Simulation summary

Q: What does r2SCAN give for rhombohedral SrCu₃ (R3̄m, #166)?
A: The total magnetic moment per atom is 0.00 Bohr magnetons per atom.

Task: estimate the r2SCAN result for orthorhombic Sc₇Au₂S₂ (Imm2, #44).
Answer: total magnetic moment per atom 0.22 Bohr magnetons per atom

Q: What does PBEsol give for orthorhombic Fe₄Co₃MnB₄ (Amm2, #38)?
A: The total magnetic moment per atom is 0.90 Bohr magnetons per atom.

Q: What does r2SCAN give for monoclinic La₈Ru₂In (C2/m, #12)?
A: The total magnetic moment per atom is 0.00 Bohr magnetons per atom.

Task: estimate the rVV10 result for trigonal VPt₂SSe₅ (P3m1, #156) ((0001)-layered antiferromagnetic order).
Answer: total magnetic moment per atom 0.00 Bohr magnetons per atom

Q: What does r2SCAN give for tetragonal NiIrO₄ (I4₁md, #109)?
A: The total magnetic moment per atom is 0.17 Bohr magnetons per atom.

Q: What does WC give for rhombohedral RhCo (R3̄m, #166)?
A: The total magnetic moment per atom is 1.01 Bohr magnetons per atom.

Q: What does r2SCAN give for rhombohedral Mg₂Co₃Sb (R3̄m, #166)?
A: The total magnetic moment per atom is 0.00 Bohr magnetons per atom.

Experimentally, FeCl2 (R-3m) has a saturation moment per atom of 1.467 μB (single crystal, in a saturating field, 4.2 K, saturation magnetisation above the metamagnetic transition).
Q: What does r²SCAN+rVV10 give for 1T-FeCl2 (P-3m1) (remark: the magnetic order is undecided)?
A: The total magnetic moment per atom is 1.33 Bohr magnetons per atom.

Experimentally, Mn2FeSn (alloy, P63/mmc) has a saturation moment per atom of 1.045 μB (5 K, neutron powder diffraction).
Task: estimate the HSE03 result for cubic Mn₂FeSn (F4̄3m, #216).
Answer: total magnetic moment per atom 2.83 Bohr magnetons per atom

Q: What does r2SCAN give for hexagonal Ti₆RuAs₂ (P6̄2m, #189)?
A: The total magnetic moment per atom is 0.14 Bohr magnetons per atom.

Task: estimate the PBEsol+SOC result for monoclinic CmS₂ (P2₁/m, #11).
Answer: total magnetic moment per atom 0.00 Bohr magnetons per atom

Task: estimate the r2SCAN result for LaMn2Ir3 (P6/mmm).
Answer: total magnetic moment per atom 1.16 Bohr magnetons per atom

In the lab, FePd (disordered fcc, Fm-3m) shows a saturation moment per atom of 1.5 μB (298 K, atomically disordered).
Task: estimate the r2SCAN result for FePd (Pmma).
Answer: total magnetic moment per atom 1.76 Bohr magnetons per atom

Q: What does r²SCAN+rVV10 give for monoclinic TlSbP₂S₆ (P2₁, #4)?
A: The total magnetic moment per atom is 0.00 Bohr magnetons per atom.

Task: estimate the r2SCAN result for tetragonal Fe₁₁Pt₅ (P4/mmm, #123).
Answer: total magnetic moment per atom 2.20 Bohr magnetons per atom

Q: What does r2SCAN give for Cu2Cr3TiSe8 (R-3m)?
A: The total magnetic moment per atom is 0.60 Bohr magnetons per atom.

Task: estimate the r2SCAN result for SrCaTi2O6 (Cmcm).
Answer: total magnetic moment per atom 0.00 Bohr magnetons per atom

Task: estimate the r2SCAN result for orthorhombic yttrium nickelate.
Answer: total magnetic moment per atom 0.20 Bohr magnetons per atom

Task: estimate the r2SCAN result for rhombohedral CaNi₄O₈ (R3̄m, #166).
Answer: total magnetic moment per atom 0.00 Bohr magnetons per atom

Task: estimate the r2SCAN result for LiGd(CN2)2 (P21/m).
Answer: total magnetic moment per atom 0.00 Bohr magnetons per atom

Q: What does PBEsol give for Er2In2S (R-3m)?
A: The total magnetic moment per atom is 0.97 Bohr magnetons per atom.

Q: What does HSE06 give for orthorhombic Fe₅Co₆Ga (Cmmm, #65)?
A: The total magnetic moment per atom is 2.08 Bohr magnetons per atom.

Task: estimate the r2SCAN result for orthorhombic CuNiO₃ (Cmmm, #65).
Answer: total magnetic moment per atom 0.00 Bohr magnetons per atom

Task: estimate the r2SCAN result for orthorhombic Ge₄SiO₄TeSe₅ (C222₁, #20).
Answer: total magnetic moment per atom 0.00 Bohr magnetons per atom

Task: estimate the r2SCAN result for monoclinic bismuth sulfate (C2/c, #15).
Answer: total magnetic moment per atom 0.00 Bohr magnetons per atom

Q: What does r2SCAN give for hexagonal LaY₂Co₆ (P6/mmm, #191)?
A: The total magnetic moment per atom is 0.00 Bohr magnetons per atom.

Q: What does r2SCAN give for tetragonal Sc₂Pt₃Bi (P4/mmm, #123)?
A: The total magnetic moment per atom is 0.00 Bohr magnetons per atom.

Task: estimate the PBEsol result for TaFe3 (Pm-3m).
Answer: total magnetic moment per atom 0.71 Bohr magnetons per atom

Task: estimate the r2SCAN result for trigonal NaAgRuF₆ (P3̄1c, #163).
Answer: total magnetic moment per atom 0.22 Bohr magnetons per atom

Q: What does r²SCAN+U give for orthorhombic MnGeF₄ (Pmn2₁, #31)?
A: The total magnetic moment per atom is 0.00 Bohr magnetons per atom.

Task: estimate the r²SCAN+U result for triclinic MnSnF₄ (P1̄, #2).
Answer: total magnetic moment per atom 0.00 Bohr magnetons per atom